Simulation summary

Eu₂H₃I (P3̄m1) | r2SCAN | net magnetic moment μ: 2.33 μB/atom
Al₈Lu₃Tm (Pmmm) | r2SCAN | modulus of elasticity in shear: 72 GPa | tensile modulus: 168 GPa
Bi₂Si₃O₉ (P6₃/m) | r2SCAN | sum of the 0 K compliance matrix elements S11 and S12: 7.80 1/TPa | elastic compliance S13 at 0 K: -3.05 1/TPa | elastic compliance S33 at 0 K: 14.8 1/TPa
GaInZrSc (P4mm) | r2SCAN | principal EFG component Vzz at the Sc site: 0.26 ×10²¹ V/m² | ηQ(Sc): 0.00 | Sc quadrupolar coupling constant CQ (absolute value): 1.39 MHz | Sc NQR frequency ν_NQR (highest line): 0.297 MHz | principal EFG component Vzz at the Zr site: 3.29 ×10²¹ V/m² | ηQ(Zr): 0.00
Sn₂Mg₂Y (Cmcm) | r2SCAN | yttrium 4d density of states at the Fermi energy per eV per yttrium atom: 0.51 | tin 5s density of states at the Fermi energy per eV per tin atom: 0.032 | tin 5p density of states at the Fermi energy per eV per tin atom: 0.29
Al₃Pt₄Ca₂Ge (P4̄m2) | r2SCAN | n(Pt 5d) per atom summed over filled states: 9.1 | occupied Pt 5d band center relative to the Fermi level: -3.95 eV | n(Al 3p) per atom summed over filled states: 2.3 | occupied Al 3p band center relative to the Fermi level: -3.59 eV | n(Ge 4s) per atom summed over filled states: 1.4 | occupied Ge 4s band center relative to the Fermi level: -9.15 eV
a-Si₀.₆Y₀.₄O₁.₅₄N₀.₁₇/4H-SiC | r²SCAN with hybrid band edges (remark: a learned potential made the glass; this method failed a lab check: barrier for electrons) | conduction-edge offset (Si₀.₆Y₀.₄O₁.₅₄N₀.₁₇ relative to 4H-SiC): 1.61 eV
W₄Li₂O₈I₃Br₇ (P1̄) | r²SCAN+rVV10 | calculated smallest direct band-gap energy Eg,dir: 0.63 eV
hexagonal Cr₂AlC(0001)/NaTl-type LiGa(111) junction | r²SCAN+rVV10 | W_sep: 2.78 J/m² | shortest interatomic distance across the interface: 2.55 Å | contact potential across the interface: 1.56 eV
Sn₂Ac₂O₇ (Fd3̄m) | r²SCAN shifted to the HSE06 gap | direct optical absorption onset E_onset at 10 μm⁻¹: 5.09 eV | direct absorption coefficient at 589 nm: 0.00 per μm | ideal solar cell efficiency for a 0.5 μm thick absorber with direct absorption only: 0.0 %
Ag₂LaSrSi₂ (P3̄m1) | r2SCAN | ρ0 × λ (∥ c): 614.3 10⁻¹⁶ Ω m²
Pt₅Rh₅W₂ (C2/m) | r2SCAN | DOS at EF with SOC: 0.81 per eV per atom | SOC-corrected cohesive energy: 5.83 eV/atom
largely disordered Cd on an a-HfO₂ substrate, interfacial oxygen 7 nm⁻² | r²SCAN with HSE06 band edges (remark: a learned potential made the glass; doubtful) | hole Schottky barrier: 2.875 eV
C₆H₈Al₂O₄ (P1̄) | HSE06+D3(BJ) | calculated band-gap energy: 3.74 eV
NiThSi (I4₁md) | r2SCAN | g(EF): 0.76 per eV per atom
Zn₃Pt (P6₃/mmc) | r2SCAN | formation enthalpy: -0.40 eV/atom
Sr₂Sn(Se₄)(OH)₆·6H₂O (P1̄), (11̄0) face, top layer H (out of OH₃), then O, H, Sr, OH₂ (out of OH₃) and 2 O, from the bulk band edges | HSE06 | E_vac − E_VBM: 4.97 eV
PbSnBe₂As₄ (I4̄), at p = 2 GPa | HSE06 | calculated band-gap energy: 0.56 eV
TlK₃Rb₂Br₆ (C2/m) | r²SCAN+rVV10 | electron m* (∥ b): 0.40 m_e | effective mass mn* for electrons 2° away from the c axis: 0.86 m_e | mn* at 2° to the bc-plane normal: 7.8 m_e
rhombohedral LaGaO3 (R-3c), Si on Ga's site | r²SCAN with HSE06 band edges (remark: further charges may be stable) | number of unpaired electrons per defect of charge +1: 0.00 | number of unpaired electrons per defect of charge 0: 1
Au₁₂Pt₅Ba₂ (R3̄m) | r2SCAN | principal EFG component Vzz at the Ba site: 1.87 ×10²¹ V/m² | ηQ(Ba): 0.00 | Ba quadrupolar coupling constant CQ (absolute value): 10.6 MHz | Ba NQR frequency ν_NQR (highest line): 5.32 MHz
švenekite (calcium dihydrogen arsenate) | r2SCAN | formation enthalpy: -1.56 eV/atom
cubic ZrC(100)/cubic ZnS(100) junction | r²SCAN+rVV10 (remark: this method failed a lab check: work of separation) | W_sep: 1.11 J/m²
ZrSnS₃ (Pnma) | HISS | calculated band-gap energy: 1.99 eV; vs expt.: band gap = 1.16 eV (powder, optical measurement)
Ir₂ScO₆ (P3̄1m) | r2SCAN | d ln M/d ln V: 0.66 | inverse volume compressibility: 182 GPa
In₃AgLa₁₂ (P4/mmm) | r2SCAN | net magnetic moment μ: 0.02 μB/atom
Pt₂MgLaSi₂ (P3̄m1) | r2SCAN | Mg quadrupolar coupling constant CQ (absolute value): 3.36 MHz | Mg NQR frequency ν_NQR (highest line): 1.01 MHz | principal EFG component Vzz at the Si site: 3.29 ×10²¹ V/m² | ηQ(Si): 0.00
Y4Mg3Ir (P4/mmm) | r2SCAN | net magnetization: 0.030 T | spin polarisation at the Fermi level: 19 %
Sr12Ag5In (Immm) | r2SCAN | g(EF): 0.64 per eV per atom
CaZrV2O8 (I-4m2), N on O's site, site 8i at 0.2 0 0.66 | HSE06 (remark: further charges may be stable) | E(3+/2+) - E_VBM: 1.53 eV | E_CBM - E(3+/2+): 2.45 eV | E(2+/0) - E_VBM: 1.65 eV | E_CBM - E(2+/0): 2.33 eV | E(0/1−) - E_VBM: 1.92 eV | E_CBM - E(0/1−): 2.06 eV
Cs3Eu(AsO4)2 (P21/m) | r2SCAN | average Bader charge of Cs: 0.87 e | average Bader charge of Eu: 2.19 e | average Bader charge of As: 2.79 e | average Bader charge of O: -1.30 e
Rb₂NaN (C2) | PBEsol | calculated band-gap energy: 0.00 eV